Computed values

DFT (r2SCAN) run on ε-iron monosilicide [No. 198] finished: shear modulus (Hill average) = 167.5 GPa, Young's modulus (Hill average) = 409.3 GPa, elastic constant C11 = 447.2 GPa, elastic constant C12 = 143.9 GPa, elastic constant C44 = 179.0 GPa [experimental value: shear modulus 116.5 GPa (ultrasonic interferometry with synchrotron X-rays), Young's modulus 312 GPa (polycrystal, 273 K, flexural resonance), C11 346.3 GPa (single crystal, 6.5 K, ultrasonic pulse-echo), C12 112.9 GPa (single crystal, 292.8 K, ultrasonic pulse-echo), C44 139.2 GPa (single crystal, 6.5 K, ultrasonic pulse-echo)]
PET-MAD-S 1.6 (machine-learned potential) run on HfNbGe2 [P4/mmm] finished: shear modulus (Hill average) = 54.29 GPa, Young's modulus (Hill average) = 144.4 GPa, elastic constant C11 = 218.7 GPa, elastic constant C12 = 172.5 GPa, elastic constant C13 = 34.59 GPa, elastic constant C33 = 351.3 GPa
DFT (PBEsol) run on magnesium germanium nitride [No. 156] finished: shear modulus (Hill average) = 70.96 GPa, Young's modulus (Hill average) = 181.5 GPa, elastic constant C11 = 249.0 GPa, elastic constant C12 = 96.29 GPa, elastic constant C13 = 65.97 GPa
PET-MAD-S 1.6 (machine-learned potential) run on InGaPBi [P3m1] finished: shear modulus (Hill average) = 17.13 GPa, Young's modulus (Hill average) = 45.60 GPa, elastic constant C11 = 59.89 GPa, elastic constant C12 = 32.64 GPa, elastic constant C13 = 33.54 GPa, elastic constant C33 = 93.20 GPa
PET-OMAD-S (machine-learned potential) run on Ga2Y [No. 191] finished: shear modulus (Hill average) = 54.07 GPa, Young's modulus (Hill average) = 130.1 GPa, elastic constant C11 = 172.9 GPa, elastic constant C12 = 53.70 GPa, elastic constant C13 = 32.92 GPa, elastic constant C33 = 101.2 GPa
SevenNet-0 (machine-learned potential) run on NbZrN2 [P4/nmm] finished: shear modulus (Hill average) = 72.48 GPa, Young's modulus (Hill average) = 199.5 GPa, elastic constant C11 = 407.8 GPa, elastic constant C12 = 278.5 GPa, elastic constant C13 = 195.9 GPa, elastic constant C33 = 316.3 GPa
PET-OMat-S+D3(BJ) (machine-learned potential) run on ScInGaN3 [P3m1] finished: shear modulus (Hill average) = 95.77 GPa, Young's modulus (Hill average) = 246.6 GPa, elastic constant C11 = 347.3 GPa, elastic constant C12 = 144.7 GPa, elastic constant C13 = 98.51 GPa, elastic constant C33 = 364.2 GPa
PET-OMat-S (machine-learned potential) run on B2NP [No. 156] finished: shear modulus (Hill average) = 179.3 GPa, Young's modulus (Hill average) = 418.4 GPa, elastic constant C11 = 424.3 GPa, elastic constant C12 = 75.96 GPa, elastic constant C13 = 75.17 GPa, elastic constant C33 = 602.9 GPa
PET-OMat-S (machine-learned potential) run on Ru3TaTi2 [No. 123] finished: shear modulus (Hill average) = 89.56 GPa, Young's modulus (Hill average) = 236.4 GPa, elastic constant C11 = 346.5 GPa, elastic constant C12 = 135.0 GPa, elastic constant C13 = 166.2 GPa, elastic constant C33 = 338.6 GPa
PET-OMat-S (machine-learned potential) run on In2AlGaPAs3 [Pmm2] finished: shear modulus (Hill average) = 32.09 GPa, Young's modulus (Hill average) = 81.16 GPa, energy of mixing from In2Ga2PAs3 and In2Al2PAs3 in the Pmm2 structure = 4.741 meV/atom, Poisson's ratio (Hill average) = 0.265, Vickers hardness (empirical estimate) = 4.845 GPa, longitudinal speed of sound in a polycrystal = 4.619 km/s
PET-OMAD-S (machine-learned potential) run on AlBP2 [P-4m2] finished: shear modulus (Hill average) = 60.67 GPa, Young's modulus (Hill average) = 154.0 GPa, elastic constant C11 = 193.1 GPa, elastic constant C12 = 44.91 GPa, elastic constant C13 = 79.09 GPa, elastic constant C33 = 216.8 GPa
DFT (PBEsol) run on CsCl-type RbI [Pm-3m] finished: shear modulus (Hill average) = 7.83 GPa, Young's modulus (Hill average) = 19.74 GPa, elastic constant C11 = 30.08 GPa, elastic constant C12 = 5.62 GPa, elastic constant C44 = 5.76 GPa, highest zone-centre vibration of the computed cell = 65.87 cm⁻¹ [experimental value: RbI (Fm-3m): Young's modulus 13 GPa (polycrystal, 298 K); RbI (rock salt, Fm-3m): shear modulus 5.02 GPa (300 K, Hill average of measured single-crystal constants, ultrasonic pulse)]
DFT (PBEsol) run on W2TaN3 [No. 189] finished: shear modulus (Hill average) = 201.6 GPa, Young's modulus (Hill average) = 516.1 GPa, elastic constant C11 = 686.6 GPa, elastic constant C12 = 207.1 GPa, elastic constant C13 = 237.2 GPa, elastic constant C33 = 794.1 GPa
PET-OMat-S (machine-learned potential) run on WGeSi [No. 129] finished: shear modulus (Hill average) = 129.2 GPa, Young's modulus (Hill average) = 311.8 GPa, elastic constant C11 = 311.6 GPa, elastic constant C12 = 135.8 GPa, elastic constant C13 = 87.88 GPa, elastic constant C33 = 345.6 GPa
PET-OMAD-S (machine-learned potential) run on AuPt3 [No. 221] finished: shear modulus (Hill average) = 40.05 GPa, Young's modulus (Hill average) = 113.8 GPa, highest zone-centre vibration of the computed cell = 186.3 cm⁻¹, energy of mixing from Pt and Au in the Fm-3m structure = 53.13 meV/atom, Poisson's ratio (Hill average) = 0.420, longitudinal speed of sound in a polycrystal = 3.728 km/s
PET-OMat-S (machine-learned potential) run on GaInNAs [No. 160] finished: shear modulus (Hill average) = 14.72 GPa, Young's modulus (Hill average) = 41.13 GPa, elastic constant C11 = 70.55 GPa, elastic constant C12 = 53.37 GPa, elastic constant C13 = 61.61 GPa, elastic constant C33 = 143.5 GPa
GFN1-xTB (tight binding) run on silver bromide [No. 216] finished: shear modulus (Hill average) = 5.60 GPa, Young's modulus (Hill average) = 16.00 GPa, energy relative to the rocksalt structure = -71.60 meV/atom, Poisson's ratio (Hill average) = 0.429, longitudinal speed of sound in a polycrystal = 3.022 km/s, transverse speed of sound in a polycrystal = 1.066 km/s [experimental value: AgBr (Fm-3m): shear modulus 8.8 GPa, Young's modulus 25.3 GPa, longitudinal speed of sound 3.06 km/s (low temperature, LA phonon velocity near zone centre); AgBr (NaCl type, Fm-3m): Poisson's ratio 0.397 (polycrystal, Voigt average from single-crystal elastic constants)]
PET-OMat-S (machine-learned potential) run on Si2CSn [Fmm2] finished: shear modulus (Hill average) = 51.63 GPa, Young's modulus (Hill average) = 130.7 GPa, Poisson's ratio (Hill average) = 0.266, longitudinal speed of sound in a polycrystal = 6.287 km/s, transverse speed of sound in a polycrystal = 3.552 km/s, elastic Debye temperature = 441.1 K
DFT (PBE) run on clausthalite (lead selenide) finished: shear modulus (Hill average) = 27.47 GPa, Young's modulus (Hill average) = 69.02 GPa, elastic constant C11 = 116.7 GPa, elastic constant C12 = 12.37 GPa, elastic constant C44 = 17.36 GPa [experimental value: shear modulus 26.2 GPa (isotropic average of measured elastic constants), Young's modulus 65.2 GPa (300 K, ultrasonic pulse-echo), C11 124 GPa (cubic), C12 19 GPa (cubic), C44 15.53 GPa (cubic, single crystal, 298 K)]
DFT (PBEsol) run on sphalerite (zinc sulfide) finished: shear modulus (Hill average) = 34.52 GPa, Young's modulus (Hill average) = 90.41 GPa, elastic constant C11 = 106.7 GPa, elastic constant C12 = 65.34 GPa, elastic constant C44 = 48.63 GPa, highest zone-centre vibration of the computed cell = 323.2 cm⁻¹ [experimental value: shear modulus 31.8 GPa (β, polycrystal), Young's modulus 74.5 GPa (Cleartran), C11 98.1 GPa (zinc blende), C12 65 GPa (sphalerite, single crystal, 298 K), C44 46.3 GPa (zinc blende)]
PET-OMat-S (machine-learned potential) run on MgZnSe2 [P3m1] finished: shear modulus (Hill average) = 19.59 GPa, Young's modulus (Hill average) = 51.84 GPa, elastic constant C11 = 76.22 GPa, elastic constant C12 = 37.77 GPa, elastic constant C13 = 30.66 GPa, elastic constant C33 = 88.97 GPa
DFT (PBE) run on sodium chloride finished: shear modulus (Hill average) = 14.35 GPa, Young's modulus (Hill average) = 35.88 GPa, elastic constant C11 = 47.79 GPa, elastic constant C12 = 11.93 GPa, elastic constant C44 = 12.37 GPa, Poisson's ratio (Hill average) = 0.250 [experimental value: shear modulus 14.9 GPa (halite, isotropic polycrystal average), Young's modulus 39 GPa (rock salt, approximate value), C11 48.7 GPa (cubic, single crystal, 298 K), C12 12.4 GPa (rock-salt, single crystal, 298 K), C44 12.6 GPa (single crystal, 298 K, adiabatic), Poisson's ratio 0.256 (300 K, isotropic aggregate average, from elastic constants)]
PET-OMat-S (machine-learned potential) run on CsCl-type AgMg finished: shear modulus (Hill average) = 28.20 GPa, Young's modulus (Hill average) = 73.50 GPa, elastic constant C11 = 79.41 GPa, elastic constant C12 = 53.61 GPa, elastic constant C44 = 47.26 GPa, Poisson's ratio (Hill average) = 0.303 [experimental value: C11 84 GPa (B2, single crystal, 298 K), C12 57.65 GPa (beta', single crystal, 200 K), C44 49.4 GPa (beta', single crystal, 200 K)]
PET-MAD-S 1.6 (machine-learned potential) run on In3Al3P3Sb2As [Aem2] finished: shear modulus (Hill average) = 31.66 GPa, Young's modulus (Hill average) = 80.61 GPa, highest zone-centre vibration of the computed cell = 412.7 cm⁻¹, energy relative to the Pmm2 order = -12.88 meV/atom, Poisson's ratio (Hill average) = 0.273, Vickers hardness (empirical estimate) = 4.780 GPa